Simulation summary

Measurements on NbAu2 (P6/mmm) find a = 4.63, c = 2.73 Å (diffraction). According to HSE06+D3, NbAu2 [P6/mmm] has a unit cell dimension a of 4.586 Å and a cell length c of 2.686 Å.
According to PBEsol+DMFT, CoRh2Pd [I-4m2] has a largest long-lived d-shell local moment in the paramagnetic state of 1.533 Bohr magnetons, a largest unscreened (instantaneous) d-shell local moment of 1.906 Bohr magnetons and a quasiparticle mass enhancement factor m*/mb of 2.830.
At the r2SCAN+U level, RbMn2Ti2O7 [Imm2] shows a net magnetic moment μ of 0.0 μB per atom.
According to DFT (PBEsol), SrLa7Zr6N14 [R-3] (compare: mixture) has an Eg (PBEsol) of 0.00 eV.